DFT results

orthorhombic SrLa$_3$Ru (Cmmm) by r2SCAN → CIE 1976 lightness 78, a* (CIELAB colour) -1, color parameter b* 2, CIELAB chroma C* 2
monoclinic Cu$_2$MoO$_5$ (C2/m) by r2SCAN+U → volume 13.4 Å3/atom
Co5Al (Cmmm) by r2SCAN → interband part of Im ε(ω) at a photon energy of 0.5 eV 73, interband part of Im ε(ω) at a photon energy of 0.75 eV 52, interband part of Im ε(ω) at a photon energy of 1 eV 37, interband part of Im ε(ω) at a photon energy of 1.25 eV 28, interband part of Im ε(ω) at a photon energy of 1.5 eV 25, interband part of Im ε(ω) at a photon energy of 2 eV 20
tetragonal ScAgIn$_2$ (P4/mmm) by r2SCAN → bulk modulus 77 GPa
tetragonal Ga$_2$Te$_5$ (I4/m), temperature: 600, bands: hse06, carriers: electrons, doping: 19 by strained cells' levels (r2SCAN, without spin-orbit coupling) → conduction-band deformation potential 1.1 eV
Mo3Ge0.5Ga0.5 (Pm-3n), random alloy by r2SCAN → heat of mixing -4.9 meV per atom, regular solution parameter Ω -0.078 eV per shared site, ρ$_{calc}$ 9.91 g/cc, excess volume relative to Vegard's law 0.0 %
cubic Cu$_2$O (Pn$\bar{3}$m) by r2SCAN → ρ$_{calc}$ 6.20 g/cc, atomization energy per atom 4.02 eV atom⁻¹ [measured: density 6.1047 g/cm³ (cuprite, 299 K, X-ray density), cohesive energy 1094.4 kJ/mol, or 3.7809 eV per atom (standard enthalpy of atomisation at 298 K)]
LiNi2IO6 (R3) by r2SCAN+rVV10 → largest on-site spin moment 1.633 μB
monoclinic AgAuZn$_2$ (Cm) by r2SCAN → volume 15.6 Å3/atom [measured: AgAuZn2 (Fm-3m): volume 15.60 Å³/atom (diffraction)]
LuNb0.75Ta0.25O4 (C2/c), random alloy by r2SCAN → volume 11.8 Å3/atom
orthorhombic UBC (Cmcm) by MACE-MPA-0 (machine-learned potential) → volume 11.8 Å3/atom
cubic Gd$_3$CCl$_3$ (I4$_1$32) by r2SCAN → nearest-neighbour bond length d(Gd–C) 2.51 Å, nearest-neighbour bond length d(Gd–Cl) 2.80 Å
C18H15Cl3N2Zn (P-1) by r2SCAN+SOC → magnitude of the valence-band spin splitting 0.00 meV, k-linear spin-splitting coefficient of the valence band 0.00 eV Å, conduction band spin-splitting energy 0.00 meV, CB spin-splitting coefficient α 0.00 eV Å
triclinic Ag$_7$V$_{18}$O$_{48}$ (P1) by r2SCAN+U → J$_s$ 0.013 T
layered Li$_2$Ti$_3$O$_7$, free carriers (electrons) by HSE06+SOC → Seebeck coefficient α for a doping density of 1e+18/cm³ at 300 K -663 uV/K, Seebeck coefficient α for a doping density of 1e+19/cm³ at 300 K -464 uV/K, Seebeck coefficient α for a doping density of 1e+20/cm³ at 300 K -266 uV/K, Seebeck coefficient α for a doping density of 1e+21/cm³ at 300 K -84 uV/K
CrVTe4 (C2/m) by r2SCAN+rVV10 → Fermi-level density of states g(E$_F$) in the presence of SOC 0.43 per eV per atom